First-principles data

| Formula | Space group | System | Method | Remark | Result | lab value |
|---|---|---|---|---|---|---|
| monoclinic Sr2CuAs2 | No. 12 | - | r2SCAN+rVV10 | - | E_f -1.03 eV atom⁻¹ | - |
| monoclinic dibarium titanate | - | N_{O}, site 4e at 0.28 0.01 0.57, in the growth that favours it most | r2SCAN with HSE06 band edges | further charges may be stable | ΔEf(q = +3) with the Fermi energy at the VBM -3.19 eV; ΔEf(q = +2) with the Fermi energy at the VBM -1.93 eV; ΔEf(q = 0) with the Fermi energy at the VBM 1.92 eV; ΔEf(q = -1) with the Fermi energy at the VBM 4.46 eV | - |
| orthorhombic Ca2InAlSe5 | No. 36 | - | r2SCAN+rVV10 | - | Vzz(In) 2.60 ×10²¹ V/m²; indium electric field gradient (EFG) asymmetry parameter 0.02; magnitude of the In quadrupole coupling constant 48.6 MHz; highest ν_NQR(In) 8.10 MHz; Vzz(Al) -1.25 ×10²¹ V/m²; aluminum electric field gradient (EFG) asymmetry parameter 0.63 | - |
| rhombohedral CsRbBr2 | No. 166 | - | HSE06+BSE | - | electron–hole binding energy of the lowest direct excitonic state 0.989 eV; EX (lowest bright state) 4.459 eV; refractive index n at 589 nm with electron-hole interaction 1.757 | - |
| TiGa3(001)/NdSe(100) | - | - | r2SCAN+rVV10 | - | ideal work of separation 1.66 J/m²; shortest nearest-neighbour distance across the interface 2.97 Å; contact potential difference Φ(TiGa3) − Φ(NdSe) 1.99 eV | - |
| monoclinic Cd5S2SeTe2(010) | No. 8 | 6.5 Å film | r2SCAN meta-GGA | - | E_vac − E_VBM 5.76 eV | - |
| C5H5CoN5O3 | P-1 | - | r2SCAN+rVV10 shifted to the HSE06 gap | - | zero-frequency electronic refractive index 1.91; ε∞ 3.64; index of refraction at 589 nm 2.01; Δn(λ → ∞) 0.586; optical anisotropy Δn (589 nm) 0.672; direct optical absorption onset E_onset at 1 μm⁻¹ 2.71 eV | - |
| tetragonal MgHgTe2 | No. 115 | - | HSE06 hybrid DFT | - | ε∞ 7.39; optical index n 2.72; birefringence magnitude 0.076; normal-incidence reflectivity from ε∞ 0.214; electronic dipole polarizability 22.1 Å³ per formula unit | - |
| tetragonal Cu2InAlS4 | No. 121 | - | HSE06 with spin–orbit coupling | - | undoped thermopower at 900 K with ∇T along a -616 μV K⁻¹; intrinsic Scc(900 K) -602 μV K⁻¹ | - |
| tetragonal Zr2Pd3Ag | No. 99 | - | r2SCAN meta-GGA | - | electronic density of states near the Fermi level (within about 0.2 eV) 0.339 states/eV per atom; Drude plasma energy ħω_p averaged over directions 4.085 eV; bare in-plane plasma frequency ωp,ab 4.358 eV; Drude plasma energy ħω_p along the c axis 3.476 eV; orientation-averaged ρλ product 18.52 10⁻¹⁶ Ω m²; basal-plane ρλ 16.04 10⁻¹⁶ Ω m² | - |
| tetragonal MgHfN2 | No. 141 | - | r2SCAN meta-GGA | - | minimum directional electron effective mass 0.20 m₀; heaviest principal electron mass 1.37 m₀; energy of the next band above the CBM at the same k-point, relative to the CBM 2.40 eV; smallest splitting between the lowest and next conduction bands near the conduction band minimum 2.04 eV; absolute CBM offset between spin channels 0.00 eV; smallest principal effective mass of holes 0.60 m₀ | - |
| orthorhombic RuIrO4 | No. 31 | +1.2% biaxial strain in the (001) plane | SevenNet-0 (machine-learned potential) | - | volume per atom 10.9 A^3/atom | - |
| tetragonal CeScO2Se | No. 99 | - | r2SCAN shifted to the HSE06 gap | - | direct optical absorption onset E_onset at 1 μm⁻¹ 3.47 eV; theoretical absorption edge offset above Eg 0.27 eV; direct optical absorption onset E_onset at 10 μm⁻¹ 5.34 eV; direct contribution to the absorption coefficient at 589 nm 0.00 per μm; ideal solar conversion efficiency of a 0.5 micron thick PV cell without phonon-assisted absorption 1.2 % | - |
| orthorhombic RbUTiTe5 | No. 51 | - | r2SCAN+rVV10 | - | E_f -0.98 eV atom⁻¹ | - |
| tetragonal copper aluminium diselenide | No. 84 | +2.25% biaxial strain in the (001) plane | DFT (PBEsol) | - | volume per atom 25.8 A^3/atom | unstrained CuAlSe2 (I-42d): volume 21.54 Å³/atom (diffraction) |
| Hf4ZrCu | P4/mmm | Sc substituting for Zr, 1 in 4 | DFT (PBEsol) | - | electronic density of states near the Fermi level (within about 0.4 eV) 1.037 states/eV per atom | - |